{"compound": "MgMoO4 (magnesium molybdate)", "space_group": "C2/c", "method": "r2SCAN+rVV10", "atomic volume [Å³ per atom]": 12, "measured": "MgMoO4 (C2/m): volume 13.23 Å³/atom (293 K, diffraction)"}
{"compound": "Cs3Sb2I9", "space_group": "P-3m1", "method": "vdW-DF-cx", "atomic volume [Å³ per atom]": 45, "measured": "volume 45.73 Å³/atom (diffraction)"}
{"compound": "Zr2W3B3", "space_group": "Cmcm", "method": "r2SCAN meta-GGA", "atomic volume [Å³ per atom]": 13}
{"compound": "TaAg2", "space_group": "Cmcm", "method": "DFT (PBEsol)", "atomic volume [Å³ per atom]": 17}
{"compound": "ScGaSb2Te6", "space_group": "R3m", "method": "rVV10", "atomic volume [Å³ per atom]": 32}
{"compound": "Ac2GeI2", "space_group": "R-3m", "method": "r2SCAN+rVV10", "atomic volume [Å³ per atom]": 41}
{"compound": "CoCuAl", "space_group": "I4mm", "system": "-1.5% axial strain in the [100] direction", "method": "DFT (PBEsol)", "atomic volume [Å³ per atom]": 12}
{"compound": "HfRh4Zn2Si", "space_group": "P4/mmm", "method": "r2SCAN meta-GGA", "atomic volume [Å³ per atom]": 14}
{"compound": "Nb2WTe4Se2", "space_group": "R3m", "method": "r2SCAN+rVV10", "atomic volume [Å³ per atom]": 25}
{"compound": "Sr2Pd3Sn4Bi", "space_group": "P-4m2", "method": "r2SCAN meta-GGA", "atomic volume [Å³ per atom]": 25}
{"compound": "Ni6GaAl5", "space_group": "Cmmm", "method": "r2SCAN meta-GGA", "atomic volume [Å³ per atom]": 12}
{"compound": "C5H14Cl4N3Sb", "space_group": "P-1", "method": "r2SCAN+rVV10", "atomic volume [Å³ per atom]": 12}
{"compound": "AgCl2", "space_group": "C2/m", "method": "r2SCAN+rVV10", "atomic volume [Å³ per atom]": 24}
{"compound": "monoclinic scandium oxide fluoride", "method": "PET-OMat-S (machine-learned potential)", "atomic volume [Å³ per atom]": 12, "measured": "volume 11.46 Å³/atom (diffraction)"}
{"compound": "C4H20Cl6Ir2O6", "space_group": "P-1", "system": "P = 2 GPa", "method": "rVV10", "atomic volume [Å³ per atom]": 10}
{"compound": "Na5Tb4Si4O16F", "space_group": "I-4", "method": "r2SCAN meta-GGA", "atomic volume [Å³ per atom]": 12}
{"compound": "Y5InN6", "space_group": "P2/m", "method": "DFT (PBEsol)", "atomic volume [Å³ per atom]": 14}
{"compound": "Sr4AgF10", "space_group": "R-3m", "method": "r2SCAN meta-GGA", "atomic volume [Å³ per atom]": 16}
{"compound": "Hf2Zr8CuAu", "space_group": "I4/mmm", "method": "SevenNet-0 (machine-learned potential)", "atomic volume [Å³ per atom]": 22}
{"compound": "Y2Pt2Si", "space_group": "C2/c", "method": "r2SCAN meta-GGA", "atomic volume [Å³ per atom]": 20}
{"compound": "C20F14N4", "space_group": "P-1", "system": "P = 3 GPa", "method": "rVV10", "atomic volume [Å³ per atom]": 11}
{"compound": "CsKReS4", "space_group": "P2_1/m", "method": "r2SCAN+rVV10", "atomic volume [Å³ per atom]": 29}
{"compound": "C40 tantalum digermanide", "method": "r2SCAN meta-GGA", "atomic volume [Å³ per atom]": 16, "measured": "volume 15.79 Å³/atom (diffraction)"}
{"compound": "LiY2O3", "space_group": "Immm", "method": "r2SCAN meta-GGA", "atomic volume [Å³ per atom]": 12}
{"compound": "WFeBi2", "space_group": "P4/nmm", "method": "r2SCAN+rVV10", "atomic volume [Å³ per atom]": 23}
{"compound": "pyrochlore cadmium niobate", "method": "r2SCAN meta-GGA", "atomic volume [Å³ per atom]": 13, "measured": "volume 12.67 Å³/atom (diffraction)"}
{"compound": "InGaAl5Sb6As", "space_group": "P1", "method": "r2SCAN meta-GGA", "atomic volume [Å³ per atom]": 29}
{"compound": "Eu2Y2Se5", "space_group": "C2/m", "method": "r2SCAN meta-GGA", "atomic volume [Å³ per atom]": 30}
{"compound": "CaPt2SnSb", "space_group": "P2_1/m", "method": "r2SCAN meta-GGA", "atomic volume [Å³ per atom]": 22}
{"compound": "VRhAu", "space_group": "I4mm", "method": "DFT (PBEsol)", "atomic volume [Å³ per atom]": 15}
{"compound": "InAlPSb", "space_group": "Pmm2", "system": "ε_biax = -3% in the (001) plane", "method": "DFT-LDA", "atomic volume [Å³ per atom]": 26}
{"compound": "delafossite PdCoO2", "space_group": "R-3m", "system": "at 7.5 GPa", "method": "r2SCAN meta-GGA", "atomic volume [Å³ per atom]": 10}